Computed values

Crystal & Symmetry & Case & Method & Remark & Calculated band gap [eV] & observed \\
\hline
Rb2NaLuF6 & I4/m & - & r2SCAN & - & 6.47 & - \\
α-OsP4 & P21/c & - & HSE06 & - & 1.31 & band gap = 0.4 eV (r, CdP4 type, powder, 300 to 500 K, thermal gap, twice the resistivity activation energy, resistivity vs temperature) \\
C2H6CuISe & P2_1/c & - & HSE06 & - & 3.79 & - \\
Cd5S4Se & R3m & under an applied pressure of 2 GPa & BLYP & - & 0.76 & - \\
Cs2PoI6 & I4/m & - & vdW-DF & - & 1.39 & - \\
CsRb2BO3 & Pmmn & - & HSE06 & - & 3.98 & - \\
Pd4S & P-42_1c & - & AM05 & - & 0.00 & - \\
GdCo3ZnB & P6/mmm & - & r2SCAN & - & 0.00 & - \\
CaAlO(BO3) & C2/c & - & HSE06 & - & 6.52 & - \\
Na3TeF & Pm-3m & -2.4% biaxial strain in the (001) plane & LDA & - & 2.38 & - \\
La4Si2O7Te3 & I4_1/amd & - & r²SCANh & - & 2.73 & - \\
double perovskite Ba2ScTaO6 & Fm-3m & - & GW (G0W0@r²SCAN) & - & 5.21 & band gap = 4.66 eV (powder, diffuse reflectance) \\
Hf2ZrGeO8 & C2/m & - & PBEsol & - & 2.36 & - \\
LaMg14Al & P-6m2 & - & r2SCAN & - & 0.00 & - \\
Zr2InN & P6_3/mmc & (0001) in-plane biaxial strain of +1.5%, no out-of-plane cell relaxation & r2SCAN & - & 0.00 & - \\
SrCu2O2 & I4_1/amd & - & r²SCANh & - & 2.91 & band gap = 3.3 eV (298 K) \\
C6H8B2O4 & P-1 & (010) in-plane biaxial strain of +1.2% & N12-SX & - & 4.34 & - \\
SrCaZrPbO6 & R3 & uniaxially strained by +1.6% along [1-100] & PBEsol & - & 2.39 & - \\
MgCdTe2 & P-4m2 & - & HSE06 with spin-orbit coupling & - & 2.08 & - \\
CsLiMnTe2 & I-4m2 & (001) in-plane biaxial strain of +1.6%, no out-of-plane cell relaxation & HSEsol & not the ground state & 2.09 & - \\
RuSb & Pnma & - & PBEsol & - & 0.00 & band gap = 0 eV (a metal, no gap) \\
Ba3Ti2O7 & I4/mmm & - & r2SCAN & - & 2.30 & - \\
Tl6I5Br & C2/m & - & r²SCAN+rVV10 & - & 2.25 & - \\
HgPbZn8Se6Te4 & C2 & - & r²SCANh & - & 1.26 & - \\
PbThCl14 & P1 & - & r²SCAN+rVV10 & - & 1.48 & - \\
Sc6Si2TeSe3 & C2 & - & r2SCAN & - & 0.00 & - \\
Th2CdZnAs2N2 & R3m & - & HSE06 & - & 1.18 & - \\
GaVI3 & Cmcm & - & HSE06 & - & 2.82 & - \\
MgAu6Zn5 & Immm & - & r2SCAN & - & 0.00 & - \\
CaNbF7 & P2_1/m & - & r2SCAN & - & 5.23 & - \\
AlMoO4 & Cmmm & - & HSE06 & - & 1.93 & - \\
Sr3Cl2F4 & Amm2 & - & r²SCAN+rVV10 & - & 6.20 & - \\